First-principles data

Compound  Space group  Case  Method  Remark  Result  measured
TiPb2KBr8  P-1, #2  -  r2SCAN+U+rVV10  -  Ti atomic magnetic moment μ(Ti) 0.88 Bohr magnetons  -
AuSnSb  P3m1  at 3 GPa  MS-PBEl  -  theoretical band gap 0.00 eV  -
Cs8O3Cl2  C2/m, #12  -  r2SCAN+rVV10  -  nearest-neighbour Cs–O distance 2.78 angstrom; nearest-neighbour Cs–Cl distance 3.44 angstrom  -
Bi2AuCa  I4/mmm, #139  (100) surface plane, 7.0 Å thick film  HSE06  doubtful  density of states within about 0.2 eV of the Fermi energy 0.383 states/eV per atom  -
Pb2SiGe3  Cm, #8  at a pressure of 4 GPa  HSE06  -  mean atomic volume 25.9 A^3/atom  -
CrGaSe3  Pnma, #62  -  r2SCAN shifted to the HSE06 gap  -  long-wavelength limit of the optical refractive index n_∞ 2.76; ion-clamped dielectric constant 7.62; optical constant n at 589 nm 3.29; optical birefringence (λ → ∞) 0.099; birefringence at 589 nm 0.187; threshold energy for direct absorption of 1 per micrometer 2.11 eV  -
Ba2GeSe4  Ama2, #40  -  PBEsol  -  low-frequency dielectric constant 12.1  -
GeO2  Pna21, #33  -  HSE06  -  theoretical minimum direct energy gap 5.793 eV  GeO2 (rutile, P42/mnm): band gap = 4.68 eV (10 K, optical absorption)